| compound | space group | case | experiment | functional | remark | result |
|---|---|---|---|---|---|---|
| beta-silicon nitride | #176 | O(N)–H(i) center | - | DFT-HSE06 | the host may rearrange around O_N–H_i(-4); some electrons of O_N–H_i(-4) may be the host's own; O_N–H_i(-4) may not be converged | metastable (−4/−3) defect level above the top of the valence band 5.31 eV; metastable (−4/−3) defect level below the bottom of the conduction band 0.47 eV |
| Cd2OSe | #129 | - | - | SevenNet-0 (machine-learned potential) | - | enthalpy of formation -0.69 eV atom⁻¹ |
| Rh6SrSiAs3 | #187 | - | - | DFT-r2SCAN | - | (1/ρ)(dρ/dT) at 300 K 0.37 % per K; resistivity ρ at T = 77 K 4.9 μΩ·cm; electrical resistivity ρ at 300 K of a 8 nm wire oriented along the most favourable of the three axes 50 μΩ·cm; current-weighted carrier mean free path ℓ (300 K) 5.6 nm; Drude lifetime τD at T = 300 K 13 fs; electronic part of the thermal conductivity at 300 K derived from the electrical resistivity via the W–F law 22 W/(m K) |
| Al3YC3 | #194 | - | - | HSE06 + SOC | - | intrinsic a-axis conductivity per unit relaxation time (σa/τ) at T = 300 K 1.6e-05 ×10¹⁸ per Ω m s; intrinsic a-axis conductivity per unit relaxation time (σa/τ) at T = 600 K 0.016 ×10¹⁸ per Ω m s; intrinsic a-axis conductivity per unit relaxation time (σa/τ) at T = 900 K 0.21 ×10¹⁸ per Ω m s; σc/τ (undoped, 300 K) 2.8e-05 ×10¹⁸ per Ω m s; σc/τ (undoped, 600 K) 0.025 ×10¹⁸ per Ω m s; σc/τ (undoped, 900 K) 0.28 ×10¹⁸ per Ω m s |
| NiWO4 | P2/c | temperature: 300 | - | Boltzmann equation in the hybrid HSE06 | without scattering by spins | orientationally averaged κph at T = 300 K from the BTE with HSE06 force constants 7.77 W/(m K); smallest eigenvalue of κ_lat (HSE06, phonon BTE, T = 300 K) 5.68 W/(m K); HSE06 Boltzmann-transport lattice thermal conductivity anisotropy (highest/lowest direction) at 300 K 1.85 |
| C15 NbCo2 | Fd-3m | -3.6% uniaxial strain along [111] | unstrained NbCo2 (Fd-3m): volume 12.95 Å³/atom (diffraction) | PET-MAD-S 1.6 (machine-learned potential) | - | atomic volume 12.1 Å³ per atom |
| SnPbMg2Rb4 | #38 | - | - | DFT-r2SCAN | - | calculated minimum vertical band gap in the presence of SOC 0.38 eV |
| Zn5Te4S | #44 | - | - | HSE06 + SOC | - | intrinsic charge-carrier density (ni, 900 K) 2.3e+14 cm^-3 |
| LiLuPtPb | F-43m | - | - | DFT-r2SCAN | - | fraction of incident sunlight absorbed by an opaque specimen 51 %; light transmittance τv of a 10 nm layer 18 %; mean imaginary part of the interband dielectric function from 800 to 2500 nm 12 |
| cristobalite-type BAsO4 | I-4 | - | - | r2SCAN with HSE06 band edges | only lower bounds | p-type limit of EF − EV 1.67 eV; depth of the n-type pinning level below EC 1.48 eV |
| Al2Se5 | I4/m | - | - | PET-OMAD-S (machine-learned potential) | - | elastic stiffness c44 23.17 GPa; isotropic Poisson ratio (VRH) 0.126; longitudinal acoustic velocity (polycrystalline average) 3.580 km/s; shear sound speed (polycrystalline) 2.342 km/s; Debye temperature from elastic wave velocities 266.7 K |
| CaTeO3 (calcium tellurite) | #29 | - | - | r2SCAN+rVV10 | - | monolayer electron affinity χ 1.57 eV; layer thickness z_max − z_min from atomic coordinates 4.33 angstrom; relaxation strain of the exfoliated layer 0.6 %; stacking period per layer in the parent crystal 6.45 angstrom; distance of closest approach between atoms of different layers 2.79 angstrom |
| zabuyelite (lithium carbonate) | #15 | - | - | DFT-r2SCAN | - | vibrational contribution to the free energy at 50 K 105 meV per atom; vibrational contribution to the free energy at 100 K 104 meV per atom; vibrational contribution to the free energy at 200 K 98 meV per atom; vibrational contribution to the free energy at 298 K 86 meV per atom; vibrational contribution to the free energy at 600 K 20 meV per atom; vibrational contribution to the free energy at 1000 K -116 meV per atom |
| Cu2Pd4La3 | #12 | - | - | DFT-r2SCAN | - | optical absorption per unit volume of a small spherical particle in water between 400 and 700 nm 15 μm²/μm³; optical absorption per unit volume of a small spherical particle in water between 700 and 1350 nm 7.3 μm²/μm³ |
| Ga3Pt4CaBa2 | #115 | - | - | DFT-r2SCAN | - | abs(CQ) for Ca 3.04 MHz; highest NQR transition frequency for Ca 0.651 MHz |
| NiSnO3 (nickel stannate) | #148 | - | - | r2SCAN+U shifted to the HSE06 gap | - | refractive index perpendicular to the c axis at 589 nm 2.07; refractive index along the c axis at 589 nm 2.04 |
| Ba4AlNbO8 | Cmmm | - | - | r2SCAN shifted to the HSE06 gap | - | static index of refraction (electronic only) 2.02; ion-clamped dielectric constant 4.09; refractive index at 589 nm 2.07; birefringence Δn at long wavelengths 0.010; birefringence value (Δn) at λ = 589 nm 0.015; Abbe number Vd 30 |
| InPtAu2 | #119 | - | - | DFT-r2SCAN | - | unscreened Drude plasma energy 6.91 eV; lowest of the three principal unscreened plasma energies 6.07 eV; negative of the ratio of the real to the imaginary part of the permittivity at 633 nm 0.11; fraction of incident sunlight absorbed by an opaque specimen 35 %; light transmittance τv of a 10 nm layer 30 %; width of the hyperbolic frequency range 0.00 eV |
| Pt8Co | #139 | (3 0 1)-oriented surface, outermost layer Pt8Co, subsurface Pt8Co | - | DFT-r2SCAN | - | outward relaxation of surface Pt atoms relative to the slab center -0.01 angstrom; outward relaxation of surface Co atoms relative to the slab center -0.08 angstrom |
| film of InGaP2(112) [zincblende (110)] on Ca3Ti2O7(100), lattice match 2 | - | - | - | r2SCAN+rVV10 | - | work of separation (WoS) 0.577 J/m²; shortest interfacial contact distance 1.90 angstrom; interface dipole potential step ΔV 2.16 eV |
| BiCuOTe (bismuth copper oxytelluride) | #129 | - | - | DFT-r2SCAN | - | O 2p orbital occupancy per atom 4.8; occupied O 2p band centre relative to the VBM -4.96 eV; Te 5s orbital occupancy per atom 1.8; occupied Te 5s band centre relative to the VBM -11.80 eV; Te 5p orbital occupancy per atom 4.7; occupied Te 5p band centre relative to the VBM -3.29 eV |
| zinc-blende beryllium selenide | - | - | BeSe (F-43m): highest zone-centre phonon 501 cm⁻¹ (film, Raman scattering) | DFT-r2SCAN | without LO-TO splitting | highest-frequency Γ mode without LO–TO splitting 496 cm-1 |
| ZrTaMn2Ir2Al2 | P-4m2 | - | - | r2SCAN + SOC | - | orbital moment μL of Ir for spins parallel to the a axis -0.008 μ_B |
| AlRh2Sc | #123 | - | - | DFT-r2SCAN | - | Sc-3d N(EF) per eV per Sc atom 0.15; Rh-4d N(EF) per eV per Rh atom 0.10; Al-3p N(EF) per eV per Al atom 0.14 |